## Hf2Al3 (space group Fdd2)
r²SCAN results
volume: 17.9 Å³/atom

## Ta2Ga (space group I4/mcm)
r²SCAN results
volume: 16.8 Å³/atom

## Zn2CdHgS3Se (space group Pm), (001) plane strained biaxially by +2.4%
PET-OMAD-S (machine-learned potential) results
volume: 23.2 Å³/atom

## Hf2V3Al (space group R-3m)
r²SCAN results
volume: 17.0 Å³/atom

## Rh2Zn2Si (space group P4/mbm)
r²SCAN results
volume: 14.5 Å³/atom

## BaAu2O4 (space group I41/a)
PET-OMAD-S+D3(BJ) (machine-learned potential) results
volume: 14.7 Å³/atom
experiment: volume 15.14 Å³/atom (diffraction)

## SnPbAuI7 (space group P1)
DFT-LDA results
volume: 35.2 Å³/atom

## V4W4Cr (space group I4/mmm)
r²SCAN results
volume: 14.2 Å³/atom

## SrLaMg6 (space group Amm2)
r²SCAN results
volume: 28.8 Å³/atom

## Mg2Zn2SSe3 (space group P3m1)
rVV10 results
volume: 24.5 Å³/atom

## Y2TiRh4Ge3 (space group P-4m2)
r²SCAN results
volume: 17.6 Å³/atom

## MgYCu2 (space group P63/mmc)
GGA-PBEsol results
volume: 18.1 Å³/atom

## GaInAl2N4 (space group C2/m), under uniaxial strain of +1.5% in the [001] direction
r²SCAN results
volume: 9.8 Å³/atom

## ordered Hf0.5Zr0.5Ir (space group Cmcm)
r²SCAN results
volume: 18.1 Å³/atom

## FrNbV2O8 (space group P-3m1)
r²SCAN+U results
volume: 19.1 Å³/atom

## (NO2)2Zr4(NO3)(PO4)2(OH)F10 (space group P1)
HSEsol results
volume: 18.4 Å³/atom

## Zr3W2N8 (space group Cmce)
r²SCAN results
volume: 13.4 Å³/atom

## Sc4Hf3TiN8 (space group R-3m)
r²SCAN results
volume: 11.2 Å³/atom

## Ni2SiTe4 (space group I4/mmm)
r²SCAN+rVV10 results
volume: 23.4 Å³/atom

## SrCu2O3 (space group Cmmm)
r²SCAN results
volume: 13.2 Å³/atom

## Ta6AlBi (space group P4/mmm)
GGA-PBEsol results
volume: 19.2 Å³/atom

## Ca3N2 (space group P63/mmc)
DFT-LDA results
volume: 17.9 Å³/atom

## Y6GeAs2Te3 (space group C2/m)
r²SCAN+rVV10 results
volume: 26.9 Å³/atom

## La5B3O13 (space group P63/m)
r²SCAN results
volume: 12.8 Å³/atom

## AcSb (space group Fm-3m)
r²SCAN+rVV10 results
volume: 38.8 Å³/atom

## TbInZrS5 (space group Pnma)
r²SCAN+rVV10 results
volume: 21.9 Å³/atom

## CdS0.636Se0.364 (space group P63mc), random substitutional alloy
r²SCAN+rVV10 results
volume: 26.2 Å³/atom

## ordered Si0.25Ge0.75Cl2 (space group Pm)
rVV10 results
volume: 28.6 Å³/atom

## Pt2Pd2SiGe (space group P4mm), (1,1) superlattice
PET-OMat-S (machine-learned potential) results
volume: 15.8 Å³/atom

## RbPuOsO6 (space group Imma)
r²SCAN results
volume: 16.4 Å³/atom

## SrIr4B4 (space group P42/n)
r²SCAN results
volume: 13.0 Å³/atom

## InGa2AlSb4 (space group Amm2)
r²SCAN results
volume: 30.5 Å³/atom